{"formula": "orthorhombic Tl2CrFCl3", "sg": "Immm", "xc": "HSE06 hybrid DFT", "mean atomic volume [Å³ per atom]": 25.7}
{"formula": "monoclinic PdCu3Au", "sg": "C2/c", "xc": "r2SCAN meta-GGA", "mean atomic volume [Å³ per atom]": 13.4}
{"formula": "monoclinic CaZn5Se6", "sg": "C2/m", "xc": "DFT (PBEsol)", "mean atomic volume [Å³ per atom]": 19.7}
{"formula": "monoclinic SrSbAs", "sg": "P21/m", "xc": "r2SCAN+rVV10", "mean atomic volume [Å³ per atom]": 28.6}
{"formula": "tetragonal Li2CdSiSe4", "sg": "I-42m", "xc": "HSE06+D3", "mean atomic volume [Å³ per atom]": 22.5}
{"formula": "tetragonal Na2MoWIn4F12", "sg": "I4/mmm", "xc": "PET-OMat-S (machine-learned potential)", "mean atomic volume [Å³ per atom]": 17.2}
{"formula": "FeRhIr", "sg": "P3m1", "xc": "r2SCAN meta-GGA", "mean atomic volume [Å³ per atom]": 13.5}
{"formula": "hexagonal Ni2C", "sg": "P63/mmc", "xc": "DFT (PBEsol)", "mean atomic volume [Å³ per atom]": 8.9}
{"formula": "CdSe2O5", "sg": "C2/c", "xc": "HSE06 hybrid DFT", "mean atomic volume [Å³ per atom]": 15.7, "experimental value": "volume = 14.89 Å³/atom (298 K, diffraction)"}
{"formula": "HfTiSe4", "sg": "P2/m", "xc": "r2SCAN+rVV10", "mean atomic volume [Å³ per atom]": 23.7}
{"formula": "tetragonal LaCo2B2", "sg": "I4/mmm", "case": "under uniaxial strain of -1.5% in the [001] direction", "xc": "DFT (PBEsol)", "mean atomic volume [Å³ per atom]": 12.7}
{"formula": "orthorhombic Sn2GeSi", "sg": "Pmm2", "case": "under uniaxial strain of -2.25% in the [010] direction", "xc": "DFT (PBEsol)", "mean atomic volume [Å³ per atom]": 27.4}